r²SCAN run on Al0.75Ge0.2Zr0.05O1.63 glass (remark: a learned potential made the glass) finished: static dielectric constant ε_0 = 9.406
linear response in r2SCAN run on rock-salt scandium monosulfide in Fm-3m, #225, spin-orbit: if heavy finished: electron-phonon coupling parameter λ_el-ph = 0.87 [measured: electron–phonon coupling constant = 0.61 (rocksalt, ceramic, by McMillan's formula, specific heat with McMillan formula)]
r2SCAN+rVV10 run on La4PNTe2 in P2/m, #10 finished: elastic modulus c46 = 15.9 GPa
AM05 run on Y2LaNC2 in P-3m1, #164, -1% equibiaxial strain in (0001) finished: D(E) averaged from about 0.2 eV below to about 0.2 eV above E_F = 1.074 states/eV per atom, E_strained − E_unstrained = 2.362 meV atom⁻¹, mean biaxial stress (tension positive) = -2.431 GPa
r2SCAN+rVV10 run on LaLi3Te3 in R-3, #148, at T = 300 K finished: size of cubic forces relative to harmonic forces in per cent for classical thermal motion = 24, four-phonon percentage of the total scattering rate of heat-carrying phonons = 8, percentage of lattice thermal conductivity from wave-like tunnelling = 4
r2SCAN+U run on Er211 in Pnma, #62 finished: number of electrons in occupied 2p states per O atom = 5.1, VBM-referenced center of mass of the occupied O 2p partial DOS = -1.98 eV
r²SCAN run on V2MnCo3Ga2 in Pn-3m finished: number of electrons in occupied 3d states per V atom = 3.9, occupied V 3d band center relative to the Fermi level = -2.49 eV, number of electrons in occupied 3d states per Mn atom = 5.9, occupied Mn 3d band center relative to the Fermi level = -2.62 eV, number of electrons in occupied 3d states per Co atom = 7.9, occupied Co 3d band center relative to the Fermi level = -2.41 eV
r²SCAN run on CuCo2Ge3 in Cmmm, #65 finished: maximum magnetic moment on an individual atom = 0.52 Bohr magnetons, μ_0M = 0.00 T, absolute DOS spin polarization at E_F = 0.00 %, ferromagnetic stabilization energy relative to the lowest competing magnetic order = -10 meV per magnetic atom
r²SCAN run on Al7AgSr2 in P-4m2, #115 finished: R at λ = 450 nm = 61 %, R at λ = 550 nm = 59 %, R at λ = 633 nm = 58 %, R at λ = 650 nm = 57 %
r²SCAN run on Sr3SeO6 in P21/c, #14 finished: elastic modulus c46 = 11.8 GPa
r²SCAN run on Al2InNP2 (100) surface in Imm2, #44, 9.4 Å thick film finished: E_vac − E_VBM = 5.70 eV
r²SCAN run on ordered Sr0.5Ca0.5Ge in Pmc21, #26 finished: interband contribution to ε_2 at 3 eV = 10, interband contribution to ε_2 at 5 eV = 6.6
r²SCAN run on Cu2LuLaO2Se2 in P4mm, #99, -2.4% uniaxial deformation along [100], cell otherwise fixed finished: static dielectric constant = 18.8
r²SCAN run on Nb3RbO8 in Pmmn, #59 finished: V_zz at the Rb nucleus = 1.97 ×10²¹ V/m², η_Q(Rb) = 0.27, unsigned quadrupole coupling constant (QCC) of Rb = 6.35 MHz, highest zero-field quadrupole resonance frequency of the Rb nuclei = 3.22 MHz
PBEsol run on HgLi2SiSSe3 in Cm, #8 finished: Voigt–Reuss–Hill shear modulus = 15.22 GPa, polycrystalline Young's modulus (Hill) = 40.39 GPa, VRH Poisson's ratio = 0.327, longitudinal wave velocity of the polycrystalline aggregate = 3.552 km s⁻¹, shear sound speed (polycrystalline) = 1.801 km s⁻¹
r2SCAN+U+rVV10 run on In2MnCsCl5 in I4/mcm, #140 finished: distance to the convex hull = 53 meV atom⁻¹, ρ = 3.76 g/cm³
r²SCAN run on In3Zr in I4/mmm, #139 finished: D(E_F) = 0.28 per eV per atom
r2SCAN+rVV10 run on SbAsTeSe2 in R3m, #160 (remark: without LO-TO splitting) finished: top zone-centre optical mode = 218 cm^-1
DD-r2SCANH run on LaSnSbO6 in P312 finished: calculated direct gap E_g,dir = 6.473 eV
r²SCAN run on Ag2BaF6 in P-31m, #162 finished: Ag atomic magnetic moment μ(Ag) = 0.58 Bohr magnetons, F atomic magnetic moment μ(F) = 0.14 Bohr magnetons
r²SCAN run on V3HfC4 in Pmm2, #25 (remark: without LO-TO splitting) finished: top zone-centre optical mode = 716 cm^-1
r²SCAN run on AlZn2Sc3 in Cmmm, #65 finished: average atomic basin volume of scandium from Bader analysis = 12.4 Å^3, average atomic basin volume of zinc from Bader analysis = 24.4 Å^3, average atomic basin volume of aluminum from Bader analysis = 26.3 Å^3
r²SCAN run on CsO8 in C2/m, #12 finished: orbital-resolved DOS at E_F for O 2p (eV⁻¹ per O atom) = 0.50
r2SCAN + spin-orbit coupling run on ZrSe2S in P21/m (remark: The undoped crystal's own electrons and holes change the coefficient by 10 μV/K or more up to 10¹⁸ per cm³ at 600 K and up to 10¹⁹ at 900 K, and the second set's often at heavier doping and lower temperature too. Those values, of which some even have their sign reversed, hang on the gap, and on giving electrons and holes the same relaxation time. r2SCAN usually makes a gap too narrow. HSE06 gives these bands a gap of 1.25 eV) finished: σ/τ (undoped, best-conducting axis, 600 K) = 0.034 ×10¹⁸ per Ω m s, σ/τ (undoped, best-conducting axis, 900 K) = 0.74 ×10¹⁸ per Ω m s, undoped electrical conductivity over relaxation time along the second principal axis at 600 K = 0.0061 ×10¹⁸ per Ω m s, undoped electrical conductivity over relaxation time along the second principal axis at 900 K = 0.13 ×10¹⁸ per Ω m s, σ/τ (no doping, third principal direction, T = 600 K) = 0.00097 ×10¹⁸ per Ω m s, σ/τ (no doping, third principal direction, T = 900 K) = 0.015 ×10¹⁸ per Ω m s